First-principles data

| Formula | Symmetry | System | lab value | Theory | Remark | Result |
|---|---|---|---|---|---|---|
| C49 ZrSi2(021)/monoclinic Pb2O3(10-1) Schottky contact | - | - | - | r2SCAN+rVV10 with HSE06 band edges | this method failed a lab check: a barrier's change between two metals on one substrate | electron barrier 0.05 eV; hole barrier 1.94 eV |
| TaNiAs2 | Pnma | - | - | DFT (r2SCAN) | - | mean Bader charge (Ta) 1.37 e; mean Bader charge (Ni) 0.04 e; mean Bader charge (As) -0.71 e |
| Ag2GeS3 | Cc | - | Ag2GeS3 (Cmc21): volume 22.06 Å³/atom (diffraction) | PET-OMAD-S (machine-learned potential) | - | volume 21.5 Å³ per atom |
| ordered Hf0.5Zr0.5O2 | Pc | F-on-O substitution complexed with a Hf vacancy, ordered alloy structure | - | hybrid DFT (HSE06) | F_O–v_Hf can rearrange into a lower defect | net spin moment (charge -3) 0 μB |
| CsNbMoO6 | P3 | - | - | DFT (r2SCAN) | - | electron mass (in the ab plane) 5.3 m_e |
| Co3Ir5 | C2/c | - | - | DFT (r2SCAN) | - | formation energy 0.04 eV per atom |
| pyrite-type tin dioxide | Pa-3 | - | - | hybrid DFT (HSE06) | - | complexity factor of the electrons in HSE06 1; electron mass in HSE06, in the lightest direction 0.20 mₑ; electron mass in HSE06, in the heaviest direction 0.20 mₑ; assured complexity factor of the electrons in HSE06 1; assured density-of-states mass of the electrons in HSE06 0.20 mₑ |
| BaNiCuAl5 | Imm2 | - | - | DFT (r2SCAN) | - | interband ε2 (3 eV) 17; interband ε2 (5 eV) 5.8 |